Simulation summary

r²SCAN+U predicts that orthorhombic GdMnO₃ has a gap slope with pressure of -35.5 meV/GPa, a theoretical gap slope with log volume of 5.75 eV, a theoretical least direct gap slope with log volume of 5.70 eV, a log moment slope with log volume of 0.08 and a hydrostatic bulk modulus of 162 GPa. As measured, GdMnO3 (Pnma) has a bulk modulus of 175 GPa (orthorhombic perovskite, 300 K, synchrotron powder XRD in DAC).

r²SCAN + spin-orbit coupling predicts that ordered InSe₀.₅S₀.₅ (space group #160) (remark: The undoped crystal's own electrons and holes change the coefficient by 10 μV/K or more up to 10¹⁸ per cm³ at 300 K, up to 10¹⁹ at 600 K and up to 10²⁰ at 900 K, and the second set's often at heavier doping and lower temperature too. Those values, of which some even have their sign reversed, hang on the gap, and on giving electrons and holes the same relaxation time. r2SCAN usually makes a gap too narrow. HSE06 gives these bands a gap of 0.49 eV) has a undoped conductivity over relaxation time (300 K) of 0.020 ×10¹⁸ per Ω m s, a undoped conductivity over relaxation time (600 K) of 0.73 ×10¹⁸ per Ω m s and a undoped conductivity over relaxation time (900 K) of 3.2 ×10¹⁸ per Ω m s.

LDA predicts that HfTe (space group #194) has a volume of 21.9 Å³ per atom.

r2SCAN predicts that CrRh₃Ga₂ (space group #65) has a plasma frequency of 2.57 eV, a rms Fermi velocity of 2.31 ×10⁵ m/s, a resistivity times mean free path of 19.6 ×10⁻¹⁶ Ω m², a lowest plasma frequency of 2.15 eV, a highest plasma frequency of 3.05 eV and a resistivity times mean free path along best axis of 14.2 ×10⁻¹⁶ Ω m².